Calculated properties

crystal  space group  system  measured  method  remark  result
ZnSe  -  using the ZnS cell parameters  unstrained ZnSe (wurtzite, P63mc): band gap = 2.8 eV  GW (G0W0 from PBE)  -  computed smallest direct gap 3.131 eV
K2NiPt2Se4  Fmmm  -  -  r2SCAN+rVV10  -  calculated density 6.28 g/cm³; ΔE vs. competing phases 30 meV per atom; energy of cohesion 4.05 eV atom⁻¹
scheelite YbPO₄  -  -  YbPO4 (I41/amd): volume = 11.52 Å³/atom (diffraction)  r²SCAN  -  volume per atom 10.5 Å³ per atom
Fe₅Ba₂O₁₀  R3̄m  -  -  r²SCAN  -  E_f -1.95 eV atom⁻¹
GaTlO₂  Ima2  -  -  r²SCAN  -  electron density-of-states effective mass 1.38 m_e; effective electron mass mn* in the direction of lowest mass 0.50 m_e; effective electron mass mn* in the direction of largest mass 0.56 m_e; interband spacing to the next-higher band at the electron band edge 1.97 eV; valence-band DOS effective mass 3.06 m_e; lowest hole effective mass in any crystal direction 1.00 m_e
VCr₄TlS₈  C2/m  -  -  r²SCAN  -  maximum magnetic moment on an individual atom 2.75 μ_B; magnetization 0.45 T; lowest energy among non-FM spin configurations, referenced to FM -21 meV per magnetic atom
CaMg5Pd2  Amm2  -  -  PBEsol  -  E_f -0.41 eV atom⁻¹
Au₂O₄C  P1̄  -  -  r2SCAN+rVV10  -  volume per atom 13.7 Å³ per atom
GaS  C2/m  -  GaS (hexagonal (lamellar), P63/mmc): density = 3.86 g/cm³  r2SCAN+rVV10  -  calculated density 3.73 g/cm³; ΔE vs. competing phases 76 meV per atom; energy of cohesion 3.75 eV atom⁻¹
IrB  Cmcm  -  -  r²SCAN  -  volume per atom 11.5 Å³ per atom
Co₂RbF₆  F4̄3m  -  -  r2SCAN+U  -  ΔE vs. competing phases 55 meV per atom
K2ScPb6  P-3m1  -  -  r²SCAN  -  calculated density 7.67 g/cm³; ΔE vs. competing phases 121 meV per atom; energy of cohesion 2.71 eV atom⁻¹; N(EF) 0.62 per eV per atom
CdNaSb  Pnma  -  -  r²SCAN  -  volume per atom 26.9 Å³ per atom
LuO₂H  Pmn2₁  -  -  r²SCAN  -  calculated density 7.94 g/cm³; ΔE vs. competing phases 25 meV per atom; energy of cohesion 5.90 eV atom⁻¹
NiMg₃O₄  P2/c  -  -  r2SCAN+U  -  total magnetic moment per atom 0.00 μB per atom
UBaO₂F₄  C2/m  -  -  r²SCAN  -  computed EP at the smallest direct gap 0.00 eV
antifluorite Li₂Se  Fm3̄m  at 2 GPa  -  PBEsol  without LO-TO splitting  highest Γ-point phonon frequency 377 cm-1
Ir3Rh  P-6m2  -  -  PBEsol  -  calculated density 20.19 g/cm³; mean NN distance 2.694 Å; unit-cell parameter a 2.711 Å; lattice parameter c 8.780 Å; avg. NN distance at the Ir site (12 neighbors) 2.704 Å
PbGa₃Cd₂Ba₅  P6̄m2  -  -  r²SCAN  -  E_f -0.53 eV atom⁻¹
Ni₂GeSi  Pmn2₁  ε_biax = +1% in the (001) plane  -  SevenNet-l3i5 (machine-learned potential)  -  elastic strain energy 1.152 meV per atom; mean in-plane normal stress in the tension-positive convention 1.452 GPa
TaNaB₄  P6/mmm  -  -  r²SCAN  -  volume per atom 10.2 Å³ per atom
AlNi₂Si  P2₁  -  -  r²SCAN  -  total magnetic moment per atom 0.00 μB per atom
Ni₂Li₃O₅  C2  -  -  r2SCAN+U  the magnetic order is undecided  maximum magnetic moment on an individual atom 1.64 μ_B; magnetization 0.00 T; lowest energy among non-FM spin configurations, referenced to FM -1 meV per magnetic atom
ZnCd₃Li₄P₄  Pmn2₁  -  -  r²SCAN  -  volume per atom 17.8 Å³ per atom